Formula; Symmetry; System; Functional; Remark; Result; experiment
Cs₂Cu₂O₁₉Si₈; P2₁/m; -; r2SCAN; -; "energy above the hull (EAH) 0.0 meV atom⁻¹; cohesion energy 5.90 eV/atom; density 3.09 g/cm³"; -
SnPbSSe; P2/m; -; MS-B86bl; -; ΔEf -0.37 eV/atom; -
Nb₂TaW₂; Cmcm; -; r2SCAN; -; "density 14.32 g/cm³; energy relative to competing phases 23 meV atom⁻¹; cohesion energy 7.40 eV/atom; D(EF) 0.87 per eV per atom"; -
TaSi2 on Si(110), with segregated Hf; -; -; r2SCAN; -; specific interfacial energy 1.11 J/m^2; -
AgLi₂NpS₄; P2/m; -; HSE06; -; calculated band gap 0.00 eV; -
Pd₂YZn; P6₃/mmc; -; r2SCAN; -; "Y 4d partial density of states at the Fermi level per eV per Y atom 0.75; Pd 4d partial density of states at the Fermi level per eV per Pd atom 0.11; Zn 3d partial density of states at the Fermi level per eV per Zn atom 0.009"; -
AgPt2Se3; P-3m1; -; r²SCAN+rVV10; -; "κ_lat along the a axis at 300 K from the phonon Boltzmann equation in r2SCAN 3.32 W/(m·K); lattice contribution to the thermal conductivity along b at 300 K (Boltzmann transport, r2SCAN meta-GGA) 3.32 W/(m·K); phonon thermal conductivity along the c axis at 300 K from r2SCAN Boltzmann transport calculations 1.03 W/(m·K); κ-weighted median phonon MFP (r2SCAN, BTE, 300 K) 19.2 nm; κL (avg., isotopically pure, 300 K, r2SCAN-BTE) 2.62 W/(m·K); r2SCAN BTE 4ph share of heat-carrying phonon scattering at T = 300 K 14.7 %"; -
PtRh deposited on ZrO₂; -; -; r2SCAN; "a learned potential made the glass; this method failed a lab check: effective work function on HfO₂"; eWF 4.947 eV; -
Al₃As₂P; Cmc2₁; -; B3LYP; -; calculated direct band gap 3.292 eV; -
film of Ir(001) on La-terminated La₂SiO₅(010); -; -; r²SCAN+rVV10; this method failed a lab check: a work of adhesion's change between two substrates; "work of separation W_sep 1.30 J/m^2; work of adhesion (capped at twice the metal surface energy) 1.30 J/m^2; Young's contact angle 129 degrees"; -
B₂O₅Si; C2; -; HSE06; -; calculated band gap 8.37 eV; -
Ga₅InP₆; Pmm2; -; LDA; doubtful: it includes the strain energy of another functional's geometry; ΔEf -0.35 eV/atom; -
HgTe₃Zn₂; P3m1; -; LDA; -; calculated band gap 0.19 eV; -
AuO(OH); P-1; -; r2SCAN; -; mean atomic volume 11.7 A^3/atom; -
Bi₂S₄Sr₃Te₂; R3̄m; -; HISS; -; calculated band gap 1.75 eV; -
CuHfSi₄Zr (110) surface; Cmcm; Hf termination above Si; r2SCAN; -; surface energy 2.03 J/m^2; -
Al₂Cu₃Pd₃; Pmmm; -; r2SCAN; -; compression modulus 169 GPa; -
B₂Co₇La₃; C2/m; -; r2SCAN; -; "shear modulus G 43.0 GPa; Young's modulus E 114 GPa; Poisson's ratio 0.32; density 8.32 g/cm³; modulus of hydrostatic compression 102 GPa; universal elastic anisotropy index 0.53"; -
Ca3AlP3; Pnma; Co on Al's site, in the growth that favours it most; r²SCAN with HSE06 band edges; -; "defect formation energy at the valence band maximum (q = +2) 0.96 eV; defect formation energy at the valence band maximum (q = +1) 0.99 eV; defect formation energy at the valence band maximum (q = 0) 1.18 eV; defect formation energy at the valence band maximum (q = -1) 1.75 eV; defect formation energy at the valence band maximum (q = -2) 3.25 eV"; -
Zr4MoC5; R-3m; -; r2SCAN; -; resistivity–mean free path product along the worst axis 36.2 ×10⁻¹⁶ Ω m²; -
EuSi₂/Ge(110) metal-semiconductor junction; -; -; r²SCAN with HSE06 band edges; -; "Schottky barrier height for electrons 0.66 eV; Schottky barrier height for holes -0.01 eV"; -
GeSeS; P21/c; Cr on Ge's site, in the growth that favours it most; r²SCAN+rVV10 with HSE06 band edges; -; "defect formation energy at the valence band maximum (q = +2) 1.77 eV; defect formation energy at the valence band maximum (q = +1) 1.19 eV; defect formation energy at the valence band maximum (q = 0) 1.50 eV; defect formation energy at the valence band maximum (q = -1) 3.01 eV; defect formation energy at the valence band maximum (q = -2) 5.84 eV"; -
Hf2Rh3Ga; P-3m1; -; r2SCAN; -; "Hf 5d partial density of states at the Fermi level per eV per Hf atom 0.51; Rh 4d partial density of states at the Fermi level per eV per Rh atom 0.89; Ga 4s partial density of states at the Fermi level per eV per Ga atom 0.047; Ga 4p partial density of states at the Fermi level per eV per Ga atom 0.48"; -
Ba₂CaFeO₆; Fm3̄m; -; HSE06; -; calculated energy gap for one spin direction 3.05 eV; -
Cl₁₀Cu₃K₄; I4/mmm; -; HSE06; -; max. abs. magnetic moment per Cu atom (within atomic spheres) 0.70 Bohr magnetons; -
K₃O₄Ta; Fmm2; -; r2SCAN; -; "κ_lat along the a axis at 300 K from the phonon Boltzmann equation in r2SCAN 1.07 W/(m·K); lattice contribution to the thermal conductivity along b at 300 K (Boltzmann transport, r2SCAN meta-GGA) 1.58 W/(m·K); phonon thermal conductivity along the c axis at 300 K from r2SCAN Boltzmann transport calculations 0.89 W/(m·K); κ-weighted median phonon MFP (r2SCAN, BTE, 300 K) 5.6 nm; κL (avg., isotopically pure, 300 K, r2SCAN-BTE) 1.18 W/(m·K); r2SCAN BTE 4ph share of heat-carrying phonon scattering at T = 300 K 21.5 %"; -
Fe₂In₅Nb₄; P2/m; -; r2SCAN; -; "Nb 4d partial density of states at the Fermi level per eV per Nb atom 0.60; Fe 3d partial density of states at the Fermi level per eV per Fe atom 0.39; In 5s partial density of states at the Fermi level per eV per In atom 0.016; In 5p partial density of states at the Fermi level per eV per In atom 0.12"; -
S₅Ti; Cmcm; -; r²SCAN + SOC; The undoped crystal's own electrons and holes change the coefficient by 10 μV/K or more up to 10¹⁹ per cm³ at 300 K, up to 10¹⁹ at 600 K and up to 10²⁰ at 900 K, and the second set's often at heavier doping and lower temperature too. Those values, of which some even have their sign reversed, hang on the gap, and on giving electrons and holes the same relaxation time. r2SCAN usually makes a gap too narrow. HSE06 gives these bands a gap of 0.06 eV; "undoped electrical conductivity over relaxation time along the c axis at 300 K 2.9 ×10¹⁸ per Ω m s; undoped electrical conductivity over relaxation time along the c axis at 600 K 7.8 ×10¹⁸ per Ω m s; undoped electrical conductivity over relaxation time along the c axis at 900 K 13 ×10¹⁸ per Ω m s"; -
O₆Pt₂Ti; P3̄1m; on the lattice of HfPt2O6; TASK; -; calculated band gap 1.13 eV; -
K₂Mn₂C₁₂O₁₂·2H₂O; P2₁/c; -; r²SCAN+rVV10; -; "Vzz at the K nucleus 1.02 ×10²¹ V/m²; (Vxx − Vyy)/Vzz at the K site 0.68; absolute value of eQV_zz/h at the potassium nucleus 1.49 MHz; highest nuclear quadrupole resonance frequency of potassium 0.802 MHz; Vzz at the Mn nucleus 4.05 ×10²¹ V/m²; (Vxx − Vyy)/Vzz at the Mn site 0.49"; -
Cr₂NiO₄; I4₁md; -; r2SCAN; -; mean atomic volume 10.2 A^3/atom; Cr2NiO4 (I41/amd): volume = 10.07 Å³/atom (diffraction)
GaNbO₄; P2/c; at 300 K; r2SCAN; -; "median mean free path (MFP) of heat-conducting phonons 24 nm; median group velocity vg of the heat carriers 3.5 km s⁻¹; thermal-conductivity-weighted median phonon lifetime 6.2 ps"; -